According to r²SCAN+rVV10 with HSE06 band edges, Ba on K's site in K2GeSe3 [P-1] (site 2i at 0.1 0.2 0.12, in the growth that favours it most) has a formation energy in the +1 charge state with the Fermi level at the valence band maximum of -0.93 eV and a formation energy in the -1 charge state with the Fermi level at the valence band maximum of 3.22 eV. At the r²SCAN level, monoclinic Li₃SmHo₂S₆ [C2/m, No. 12] (remark: 4f levels left out) shows a distance to the convex hull of 2 meV/atom and a theoretical density of 4.66 g/cm3. At the r²SCAN level, triclinic Y₃AgO₆ [P1̄, No. 2] (at 300 K) shows a median mean free path Λ of thermal energy carriers of 91 nm, a median heat-carrier speed of 3.4 km/s and a median lifetime of heat-carrying phonons of 23 ps. According to r²SCAN+SOC, monoclinic CrNi₃Pt [C2/m, No. 12] has an orbital moment μL of Cr for spins parallel to [−0.05 0 1] of 0.039 μB, an orbital moment μL of Pt for spins parallel to [−0.05 0 1] of 0.028 μB, a μ_orb of Cr (spins ∥ b) of 0.011 μB and a μ_orb of Pt (spins ∥ b) of 0.041 μB. According to r²SCAN, Hf2Rh3Sn2 [R3m] has a net μ_spin (SOC) of 0.96 μB per formula unit. At the r²SCAN+rVV10 level, monoclinic SbSe₂ [Cm, No. 8] shows a first-neighbor distance r(Se–Se) of 2.37 Å and a Sb–Se nearest-neighbor distance of 2.57 Å. According to HSE06+D3(BJ), monoclinic C₃H₉ISn [P2₁/m, No. 11] (at 3 GPa) has a calculated band gap of 4.42 eV. According to r²SCAN, MgAg6Al3 [P21/m] has a D(EF) of 0.22 per eV per atom. According to r²SCAN, CuInSn4 [C2/c] has a Cu-3d N(EF) per eV per Cu atom of 0.085, an In-5s N(EF) per eV per In atom of 0.10, an In-5p N(EF) per eV per In atom of 0.31, a Sn-5s N(EF) per eV per Sn atom of 0.081 and a Sn-5p N(EF) per eV per Sn atom of 0.37. At the r²SCAN shifted to the HSE06 gap+SOC level, tetragonal AgBi₂CuO₂Se₂ [P4̄m2, No. 115] shows an ordinary index no at 589 nm (E ⊥ c) of 3.88 and an index of refraction for c-polarized light (589 nm) of 4.21. According to r²SCAN, orthorhombic Y₆Ni₂Sb [Immm, No. 71] has an average Bader volume of Y of 22.0 Å³, an average Bader volume of Ni of 28.0 Å³ and an average Bader volume of Sb of 44.9 Å³. According to r²SCAN, trigonal TlHgIrF₆ [P3̄1c, No. 163] has a distance to the convex hull of 44 meV/atom, an energy of cohesion of 3.33 eV per atom, a theoretical density of 7.09 g/cm3 and a SOC-corrected formation energy of -1.657 eV per atom. At the r²SCAN+rVV10 level, the 119Sn Mössbauer spectrum of monoclinic K₂Bi₂SnS₆ [C2/m, No. 12] shows a δIS (Sn, rel. to CaSnO₃ or SnO₂) of 1.06 mm/s, a quadrupole splitting ΔEQ of Sn of 0.42 mm/s, a tin electric field gradient (Vzz) of -5.12 ×10²¹ V/m² and an EFG asymmetry parameter η at the Sn site of 0.09. At the GW (G0W0@r²SCAN) level, La2CrO6 [C2/c] shows a calculated band gap of 3.92 eV. Experiment gives it a band gap of 2.39 eV (powder, diffuse reflectance absorption edge). At the r²SCAN+rVV10 level, Ba2ZnBiP [P21/m] shows a volume of 34.5 Å³ per atom. At the rev-vdW-DF2 level, the (100) tetragonal HfTi₂Ga₂ surface [P4/mbm, No. 127] (7.2 Å film) (remark: doubtful: it includes the strain energy of another functional's geometry) shows a surface energy per unit area of 2.23 J/m². According to r²SCAN, K2Lu(CO3)(PO4) [P21/m] has a distance to the convex hull of 42 meV/atom, an energy of cohesion of 5.63 eV per atom and a theoretical density of 3.45 g/cm3. At the HSE06 level, tetragonal RhPt [P4/nmm, No. 129] shows a lowest optical phonon frequency at Γ (imaginary shown as negative) of 86.54 cm-1. At the r²SCAN level, HfCoRu2C [P4/mmm] shows a site-resolved magnetic moment (Hf) of -0.09 μB, a site-resolved magnetic moment (Co) of 1.06 μB and a site-resolved magnetic moment (Ru) of 0.15 μB. At the HSE06 level, triclinic C₂₀H₂₄CdCl₂N₈ [P1̄, No. 2] shows a calculated band gap of 3.77 eV. According to r²SCAN+rVV10, monoclinic SrCaCo [C2/m, No. 12] has a volume of 34.0 Å³ per atom. According to r²SCAN+rVV10, amorphous Ga24Sb18Se33Te25 (remark: a learned potential made the glass) has a mass per unit volume of 5.20 g/cm3. At the r²SCAN+U level, CaMnTi2O6 [P42mc] shows a spontaneous polarization of 31.9 μC/cm², an upper bound on the polarization switching barrier of 2.9 meV/atom, a polar well depth ΔE per atom (upper bound) of 2.9 meV/atom, an upper limit of the intrinsic coercive field of 2.1 MV/cm and a nonpolar reference energy per atom above the polar state of 2.9 meV/atom. According to r²SCAN+rVV10, RbIBr [I4/mmm] has a 4p orbital population per Rb atom (occupied states) of 6.0, a band center ε_4p − E_VBM of occupied Rb states of -9.53 eV, a 5p orbital population per I atom (occupied states) of 5.1, a band center ε_5p − E_VBM of occupied I states of -1.61 eV, a 4p orbital population per Br atom (occupied states) of 5.7 and a band center ε_4p − E_VBM of occupied Br states of -1.12 eV. At the r²SCAN level, amorphous Al₂O₃ with a CuIr overlayer (remark: a learned potential made the glass; this method failed a lab check: effective work function on HfO₂) shows an eWF of 4.52 eV. According to r²SCAN, tetragonal Cr₂AlSi₃ [P4mm, No. 99] has a Curie temperature (Tc) of 181 K, a mean-field estimate of the ordering temperature of 307 K, a Curie–Weiss temperature of 295 K and a spin wave (SW) bandwidth WSW of 405 meV. At the r²SCAN+rVV10 level, monoclinic ZnSeO₃·H₂O [P2₁/c, No. 14] shows a phonon cut-off frequency ν_max of 3575 cm-1, a highest Γ-point LO phonon wavenumber of 3575 cm-1, an average phonon frequency ⟨ω⟩ of 689 cm-1, a Debye characteristic temperature from the first moment of the phonon spectrum of 1321 K, a widest phononic band gap of 1792 cm-1 and an E_ZPE of 128.1 meV/atom. According to r²SCAN+rVV10, In₃₃Sn₅.₈O₆₁.₂ glass (remark: a learned potential made the glass) has a minimum thermal conductivity at 300 K (Cahill-Pohl model) of 0.89 W/mK, a Cahill-Pohl minimum thermal conductivity at high temperature of 1.0 W/mK, a longitudinal acoustic velocity of 4.97 km/s and a shear wave velocity of 2.48 km/s. At the HSE06 level, the Mg_Si–Ti_Si pair in 4H-SiC [P6₃mc, No. 186] (remark: shallow levels aren't counted) shows an upper limit of the stable charge-state range of 1 e and a lowest stable net charge of -2 e. At the rVV10 level, trigonal AsP [P3̄m1, No. 164] (at 4 GPa) shows a lowest optical phonon frequency at Γ (imaginary shown as negative) of 51.61 cm-1. According to anisotropic Eliashberg theory in r²SCAN, tetragonal MgRhIn₄ [I4/mcm, No. 140] has an anisotropic Eliashberg Tc with the r2SCAN functional (incl. SOC correction, if any) of 1.9 K. At the r²SCAN+rVV10 level, monoclinic Y₆CuTe₅ [C2/m, No. 12] shows a 4d orbital population per Y atom (occupied states) of 2.2, an occupied Y 4d band center relative to the Fermi level of -2.73 eV, a 3d orbital population per Cu atom (occupied states) of 9.6, an occupied Cu 3d band center relative to the Fermi level of -3.44 eV, a 5s orbital population per Te atom (occupied states) of 1.6 and an occupied Te 5s band center relative to the Fermi level of -12.53 eV.